Simulation summary

* monoclinic Sr2BiZrO6 (space group P21/c): hybrid DFT (HSE06) calculated band gap 0.00 eV
* β-InSe (space group P63/mmc), sheared by +3.38% between the [11-20] and [1-100] axes: B3LYP calculated band gap 1.52 eV; vs experimental value: unstrained InSe (P63/mmc): band gap = 1.28 eV